trigonal InN3Sc2 (#156) | PET-OMAD-S (machine-learned potential) (remark: without LO-TO splitting) | top optical phonon: 632 cm-1
half-Heusler hafnium nickel stannide (#216), pressurized to 8 GPa | PBEsol (remark: without LO-TO splitting) | top optical phonon: 252 cm-1
tetragonal Al2AsGaP2 (#119) | BLYP+D3 (remark: without LO-TO splitting) | top optical phonon: 436 cm-1
monoclinic KP2SbSe6 (#4) | r2SCAN+rVV10 (remark: without LO-TO splitting) | top optical phonon: 515 cm-1
cubic aluminium phosphide, pressurized to 3 GPa | PBEsol (remark: without LO-TO splitting) | top optical phonon: 452 cm-1; vs lab value: AlP (zincblende, F-43m) at ambient pressure: zone-centre TO phonon = 54.5 meV
tetragonal potassium tetrafluorobromate(III) (#140) | r2SCAN+rVV10 (remark: without LO-TO splitting) | top optical phonon: 518 cm-1; vs lab value: highest zone-centre phonon = 530 cm⁻¹ (Raman spectroscopy)
zinc blende indium(III) antimonide | PBEsol (remark: without LO-TO splitting) | top optical phonon: 173 cm-1; vs lab value: highest zone-centre phonon = 180 cm⁻¹ (zinc blende, Raman spectroscopy)
fluorite-type LaH2 (Fm-3m) | PET-OMAD-S (machine-learned potential) (remark: without LO-TO splitting) | top optical phonon: 785 cm-1
Cs2TeI6 (Fm-3m), at 1 GPa | r2SCAN (remark: without LO-TO splitting) | top optical phonon: 163 cm-1
tetragonal C4O4Ra (#88) | r2SCAN (remark: without LO-TO splitting) | top optical phonon: 1814 cm-1
tetragonal AgW4 (#139) | PBEsol (remark: without LO-TO splitting) | top optical phonon: 215 cm-1
6H-SiC (P63mc), +0.8% biaxial strain in the (11-20) plane | PBEsol (remark: without LO-TO splitting) | top optical phonon: 914 cm-1; vs lab value: unstrained SiC (3-layer polytype, F-43m): highest zone-centre phonon = 795 cm⁻¹ (Raman)